Q: What does PET-OMAD-S (machine-learned potential) give for VTaNbC$_2$ (space group R3m, rhombohedral)?
A: The G$_{Hill}$ is 111.0 GPa, the E$_{Hill}$ is 286.9 GPa, the C$_{11}$ is 417.6 GPa, the C$_{12}$ is 118.3 GPa, the C$_{13}$ is 152.6 GPa and the C$_{33}$ is 388.6 GPa.

Q: What does r2SCAN give for Rh$_3$Gd$_7$ (space group P6$_3$mc, hexagonal)?
A: The calculated electronic band gap is 0.00 eV.

Task: estimate the GW (G0W0@PBE) result for cubic SrF2 (space group Fm-3m).
Answer: calculated electronic band gap 10.27 eV

Q: What does r2SCAN give for In$_2$Ca$_3$N$_4$ (space group Pnnm, orthorhombic)?
A: The net spin moment is 0.00 μB/atom.

Task: estimate the r2SCAN result for α-Ti (space group P6$_3$/mmc, hexagonal) (-1.5% (0001) biaxial strain).
Answer: mean atomic volume 17.0 Å³/atom
In the lab, unstrained Ti (P63/mmc) shows a volume of 17.66 Å³/atom (diffraction).

Q: What does PBEsol give for Sn$_2$Ag$_2$K (space group I4/mmm, tetragonal) (wavelength: 633, thickness: 10)?
A: The a* is 2, the CIE b* is -12, the chroma in the L*a*b* color space is 12, the solar absorptance α$_s$ (flat surface) is 42 %, the visible light transmittance of a film 10 nm thick is 29 % and the spectral width of the hyperbolic region is 0.16 eV.

Task: estimate the PBE0 result for AcNbO4 (space group Cmc21).
Answer: calculated minimum vertical gap between the valence and conduction bands 5.24 eV and theoretical density 7.52 g/cc

Task: estimate the PBEsol result for Mo$_2$Ta (space group P-3m1, trigonal) (at the lattice parameters of WMo$_2$).
Answer: room-temperature resistivity 3.9 micro-ohm cm

Task: estimate the PBE result for a (100) slab of PdSeS (space group P2$_1$2$_1$2$_1$, orthorhombic) (8.4 Å thick film) (remark: doubtful: it includes the strain energy of another functional's geometry).
Answer: surface energy γ 0.61 J/m^2

Task: estimate the HSE06 result for AuNa$_2$CsO$_2$ (space group Pnnm, orthorhombic).
Answer: calculated electronic band gap 3.18 eV

Task: estimate the PBEsol+DMFT at 600 K, paramagnetic result for Mn$_2$ZnO$_4$ (space group I4$_1$/a, tetragonal) (double counting: following, kelvin: 600).
Answer: calculated paramagnetic-phase band gap from dynamical mean-field theory 1.7 eV, maximum persistent local magnetic moment along one axis in the paramagnetic state (DMFT) 3.9 μ_B and largest equal-time local moment ⟨m_z²⟩^(1/2) from dynamical mean-field theory (DMFT) 3.97 μ_B
Experiment gives Mn2ZnO4 (spinel, I41/amd) a band gap of 1.7 eV (p-type).

Q: What does derived from harmonic phonons (r2SCAN+U, with PBEsol+U's Born charges) give for rhombohedral FeF$_3$ (space group R-3c, rhombohedral)?
A: The harmonic C$_V$ per unit volume at 298 K from r2SCAN with a Hubbard U correction is 2.67 MJ/(m³·K).

Task: estimate the r2SCAN+rVV10 result for YKSiSe$_4$ (space group P2$_1$, monoclinic).
Answer: theoretical density 4.09 g/cc, decomposition energy (negative if stable) -35 meV per atom and cohesion energy 4.41 eV/atom

Q: What does PBEsol give for WRuN (space group P4/nmm, tetragonal) (remark: without LO-TO splitting)?
A: The highest optical phonon frequency at Γ is 639 cm^-1.

Task: estimate the HSE06 result for BeGeN$_2$ (space group Pna2$_1$, orthorhombic).
Answer: calculated minimum vertical gap between the valence and conduction bands 5.03 eV
Experiment gives BeGeN2 (Pmc21) a band gap of 4.9 eV (powder, diffuse reflectance).

Task: estimate the PBEsol+DMFT at 600 K result for hexagonal MnYO$_3$ (space group P6$_3$cm, hexagonal) (double counting: following, kelvin: 600).
Answer: percentage of magnetic-ion-derived states at the poorer edge of the DMFT gap E$_g$, reported as 0 if E$_g$ is zero or set by a wide band 65 %